DFT results

Crystal; Symmetry; Method; Remark; B/G; Longitudinal wave speed cL [km s⁻¹]; Shear sound velocity [km s⁻¹]; Average sound velocity [km s⁻¹]; Debye temperature TD [K]; κL,min [W m⁻¹ K⁻¹]; experiment
Cr4Se3S3; R3; r²SCAN; -; 1.36; 5.24; 3.19; 3.53; 396; 0.92; -
CrFe₃Ir₄; #139; r²SCAN; metallic, and in good metals electrons carry most of the heat; 1.89; 5.15; 2.87; 3.19; 401; 1.1; -
K₃B₃O₄(OH)₄·2H₂O; #36; r²SCAN; -; 2.47; 5.11; 2.62; 2.94; 407; 1.2; -
ZrRu3B2; P6/mmm; r²SCAN; metallic, and in good metals electrons carry most of the heat; 2.22; 6.82; 3.62; 4.04; 518; 1.4; -
Mg₆NiAg₅; #71; r²SCAN; metallic, and in good metals electrons carry most of the heat; 2.29; 4.43; 2.33; 2.60; 299; 0.76; -
VIrGe; #216; r²SCAN; -; 2.77; 5.31; 2.62; 2.94; 346; 0.92; -
ScNi₃Al₉; #155; r²SCAN; metallic, and in good metals electrons carry most of the heat; 1.33; 7.80; 4.78; 5.28; 631; 1.6; -
Ti₂Co₂Au; #127; r²SCAN; metallic, and in good metals electrons carry most of the heat; 2.14; 5.16; 2.77; 3.10; 385; 1.0; -
Mg2RhAu3; Pm; r²SCAN; metallic, and in good metals electrons carry most of the heat; 3.85; 3.65; 1.60; 1.81; 211; 0.58; -
Sc₈Ag₂In; #12; r²SCAN; metallic, and in good metals electrons carry most of the heat; 2.63; 4.63; 2.33; 2.61; 274; 0.64; -
C₁₄H₈AgN₅; #15; r2SCAN+rVV10; -; 2.53; 4.09; 2.08; 2.33; 316; 0.95; -
3c-Fe₇Se₈; -; r²SCAN; -; 2.29; 4.14; 2.18; 2.43; 275; 0.68; Fe7Se8 (phase not stated): Debye temperature = 248 K
Sr₂AgZnF₈; #2; r²SCAN; -; 1.93; 4.30; 2.38; 2.65; 321; 0.83; -
Ta₂WSeS₅; #8; r2SCAN+rVV10; metallic, and in good metals electrons carry most of the heat; 1.55; 3.71; 2.19; 2.42; 268; 0.62; -
NbAs; #62; r²SCAN; metallic, and in good metals electrons carry most of the heat; 1.86; 5.67; 3.17; 3.53; 401; 0.97; NbAs (Weyl semimetal phase, I41md): Debye temperature = 450 K (single crystal, calorimetric, thermal relaxation calorimetry)
NbPtGe; #62; r²SCAN; metallic, and in good metals electrons carry most of the heat; 3.57; 4.74; 2.14; 2.41; 285; 0.79; -
YSc₃O₆; #206; r²SCAN; -; 2.20; 8.18; 4.35; 4.86; 621; 1.7; -
Y₃Pt₄Zn₂; #12; r²SCAN; metallic, and in good metals electrons carry most of the heat; 4.28; 3.70; 1.56; 1.76; 194; 0.52; -
AgTi(SO4)2; C2/m; r2SCAN+U; -; 2.21; 4.38; 2.33; 2.60; 328; 0.90; -
MnPdRuO₆; #15; r2SCAN+U; -; 2.03; 6.53; 3.56; 3.97; 539; 1.6; -
TiPd₃Cu; #63; r²SCAN; metallic, and in good metals electrons carry most of the heat; 2.57; 5.24; 2.65; 2.97; 365; 1.0; -
CaTi₂WO₈; #12; r²SCAN; -; 1.48; 5.79; 3.45; 3.82; 497; 1.3; -
FeRhIr₂; #119; r²SCAN; metallic, and in good metals electrons carry most of the heat; 1.86; 5.48; 3.07; 3.42; 426; 1.1; -
C₁₀H₈B₂N₄F₄; #12; r2SCAN+rVV10; -; 2.35; 3.73; 1.94; 2.17; 307; 0.95; -
TiW4; C2/m; r²SCAN; metallic, and in good metals electrons carry most of the heat; 2.47; 5.02; 2.57; 2.88; 342; 0.90; -
TiAsSe4; C2/m; r2SCAN+rVV10; metallic, and in good metals electrons carry most of the heat; 1.84; 3.30; 1.85; 2.06; 216; 0.48; -
Ba3Fe2TiO8; Ama2; r2SCAN+U; -; 1.77; 5.76; 3.27; 3.64; 445; 1.2; -
Sc₂Au₂Ga; #127; r²SCAN; metallic, and in good metals electrons carry most of the heat; 2.92; 4.04; 1.96; 2.20; 244; 0.61; -
half-Heusler TaFeSb; -; r²SCAN; -; 1.92; 5.28; 2.93; 3.26; 376; 0.93; mean speed of sound = 2.907 km/s (polycrystal, 300 K, ultrasonic pulse-echo)
Sr₇Ni; #15; r²SCAN; metallic, and in good metals electrons carry most of the heat; 1.63; 2.91; 1.69; 1.87; 152; 0.26; -
TiNi₅P; #123; r²SCAN; metallic, and in good metals electrons carry most of the heat; 2.61; 6.39; 3.22; 3.61; 475; 1.4; -
Sc₅Au₂Sb; #140; r²SCAN; metallic, and in good metals electrons carry most of the heat; 2.39; 4.23; 2.19; 2.45; 261; 0.61; -